DFT results

crystal & space group & case & method & remark & result & lab value \\
\hline
Hf2N2Se & P63/mmc & - & r2SCAN & - & Pugh ratio (K/G) 2.17; longitudinal elastic wave velocity (vl) 5.14 km/s; sound velocity vT (shear mode) 2.75 km/s; average sound velocity 3.07 km/s; Debye temperature TD 371 K; minimal lattice thermal conductivity (k_min) 0.98 W/m·K & - \\
HfNbCoSi2 & C2/m, monoclinic & - & r2SCAN & - & product of resistivity and electron mean free path along the least favourable axis 30.2 ×10⁻¹⁶ Ω m² & - \\
K4Hf5O12 & P-3m1, trigonal & - & HSE06 & - & theoretical E_gap 4.7 eV & - \\
Y8Ru2CoNi & P422 & - & MS0 & - & volume per atom 24 Å³/atom & - \\
SrGe2I6 & C2/m, monoclinic & - & rev-vdW-DF2 & - & ΔEf -1.1 eV per atom & - \\
YMgCuP2 & P3m1, trigonal & positive charge carriers (holes) & r²SCAN + SOC & The undoped crystal's own electrons and holes change the coefficient by 10 μV/K or more up to 10¹⁹ per cm³ at 600 K and up to 10¹⁹ at 900 K, and the second set's often at heavier doping and lower temperature too. Those values hang on the gap, and on giving electrons and holes the same relaxation time. r2SCAN usually makes a gap too narrow. HSE06 gives these bands a gap of 0.77 eV & S at carrier concentration 1e+18 cm⁻³ and T = 900 K 39 μV K⁻¹; S at carrier concentration 1e+19 cm⁻³ and T = 900 K 152 μV K⁻¹; S at carrier concentration 1e+20 cm⁻³ and T = 900 K 200 μV K⁻¹; S at carrier concentration 1e+21 cm⁻³ and T = 900 K 79 μV K⁻¹ & - \\
W7Mo & Im-3m, cubic & - & r2SCAN & - & average linear coefficient of thermal expansion (CTE) at 1000 K 4.6 ppm/K; average linear coefficient of thermal expansion (CTE) at 1300 K 4.7 ppm/K & - \\
NbSbO4 & P-1, triclinic & - & r2SCAN & - & 44 component of the elastic stiffness tensor in Voigt notation 28.7 GPa; 55 component of the elastic stiffness tensor in Voigt notation 46.6 GPa; 66 component of the elastic stiffness tensor in Voigt notation 53.9 GPa; 14 component of the elastic stiffness tensor in Voigt notation 0.7 GPa; 15 component of the elastic stiffness tensor in Voigt notation 9.9 GPa; 16 component of the elastic stiffness tensor in Voigt notation 24.8 GPa & - \\
CaLaAl3O7 & Cmm2, orthorhombic & - & r2SCAN & - & theoretical smallest direct gap 5.21 eV & - \\
NiIr2Zn3 & Cmmm, orthorhombic & - & r2SCAN & - & shortest Ni–Zn bond length 2.51 Å; shortest Ir–Zn bond length 2.54 Å & - \\
CaPd3Sb & Imma, orthorhombic & - & r2SCAN & - & reflectance at a wavelength of 450 nm 52 %; reflectance at a wavelength of 550 nm 57 %; reflectance at a wavelength of 633 nm 59 %; reflectance at a wavelength of 650 nm 60 % & - \\
In5As3S3 & Pmm2, orthorhombic & - & HSE06 & - & longest S bond length in the first coordination shell 2.558 Å & - \\
Sr5Al2Sb6 & Pnma, orthorhombic & Te_Sb defect, Wyckoff position 8d at (0.17, 0.56, 0.17) & r²SCAN+rVV10 with HSE06 band edges & further charges may be stable & number of unpaired spins in charge state +1 0.00; number of unpaired spins in charge state 0 1 & - \\
Sc5S7 & C2/m, monoclinic & - & r²SCAN+rVV10, for its lowest face & - & surface formation energy per unit area 0.71 J m-2; work function Φ 3.96 eV & - \\
Bi2OS2 & P4/nmm, tetragonal & - & r²SCAN+D3(BJ) & - & lowest Γ-point phonon frequency excluding acoustic modes (imaginary reported as negative) 24.72 cm⁻¹ & - \\
PrDyYb2S6 & P2_1/m, monoclinic & - & r²SCAN+rVV10 & Two compounds that might be among its lowest competing phases, Dy11Yb4S22 (structure by analogy, space group C2/m, with 37 atoms in its primitive cell) and Pr4Yb11S22 (structure by analogy, space group C2/m, with 37 atoms in its primitive cell), went uncalculated, so the energy above the hull may be too low & E above hull 27 meV atom⁻¹ & - \\
hexagonal RhB & - & - & r2SCAN & - & theoretical E_gap 0.0 eV & - \\
NaAgCu2Se2 & P-3m1, trigonal & - & r2SCAN & - & solar absorptance αs (opaque) 71 %; visible light transmittance of a 10 nm film 62 %; width of the energy range where the principal components of Re ε differ in sign 0.00 eV; mean ε2 over 800–2500 nm (interband only, no Drude term) 2.6 & - \\
TiTe3 & P21/m & - & r²SCAN+rVV10 & - & modulus of elasticity in shear 16 GPa; E 43 GPa & - \\
HoReB4 & Pbam, orthorhombic & - & r2SCAN & - & small-sphere absorption in water over the 400–700 nm range 12 μm²/μm³; small-sphere absorption in water over the 700–1350 nm range 5.0 μm²/μm³ & - \\
SnGeS2Se2 & P222, orthorhombic & - & MN15-L & - & effective mass of electrons 0.62 m₀ & - \\
spinel CuCr2Se4 & - & - & PBEsol & - & resistivity ρ at 300 K 71 μΩ-cm & resistivity 300 μΩ cm (single crystal, 295 K) \\
Ge2PtS2Te2 & C2/m & sheet, 2 layers & rVV10 & - & effective mass of electrons 0.19 m₀ & - \\
BaCu2Ga & R-3m, rhombohedral & - & r2SCAN & - & Vzz at the Ba nucleus -17.5 ×10²¹ V/m²; ηQ(Ba) 0.00; magnitude of the Ba quadrupole coupling constant 99.8 MHz; Ba NQR frequency ν_NQR (highest line) 49.9 MHz; Vzz at the Cu nucleus 6.43 ×10²¹ V/m²; ηQ(Cu) 0.00 & - \\
alpha-P3N5 & C2/c, monoclinic & (20-1) slab, half a plane of P termination above P and N, from the bulk band edges & r2SCAN & - & E_vac − E_CBM 2.4 eV & - \\
film of P-3m1 MgI2(0001) on F-43m GaAs(111)A, coincidence cell 2 & - & - & r²SCAN+rVV10 with HSE06 band edges & - & Ev(film) - Ev(substrate) -2.49 eV; Ec(film) - Ec(substrate) 0.338 eV & - \\
Mg2Rh5ZnSi2 & P4/mbm, tetragonal & - & r2SCAN & - & Vzz at the Mg nucleus -0.75 ×10²¹ V/m²; ηQ(Mg) 0.95; magnitude of the Mg quadrupole coupling constant 3.59 MHz; Mg NQR frequency ν_NQR (highest line) 0.958 MHz; Vzz at the Zn nucleus 0.92 ×10²¹ V/m²; ηQ(Zn) 0.00 & - \\
Y3CoPd & C2/m & - & r2SCAN & - & distance between nearest cobalt atoms 2.22 Å; shortest Y–Co bond length 2.73 Å; distance between nearest palladium atoms 2.78 Å & - \\
TaRhAu2 & P4/mmm, tetragonal & - & PBEsol & - & ΔEf 0.0 eV per atom & - \\
Mg4NiO5 & C2/m, monoclinic & - & PBEsol+DMFT & - & maximum long-time d-shell magnetic moment in the paramagnetic phase 1.885 μB; largest instantaneous d-shell moment m_inst 1.914 μB & - \\
CrVSe3 & R-3 & - & r2SCAN & - & product of resistivity and electron mean free path along the least favourable axis 195 ×10⁻¹⁶ Ω m²; transport spin polarisation 83 % & - \\
YPt3P & P4mm, tetragonal & - & r2SCAN & - & PDOS(EF) of yttrium 4d orbitals per eV per atom of Y 0.33; PDOS(EF) of platinum 5d orbitals per eV per atom of Pt 0.28; PDOS(EF) of phosphorus 3p orbitals per eV per atom of P 0.37 & - \\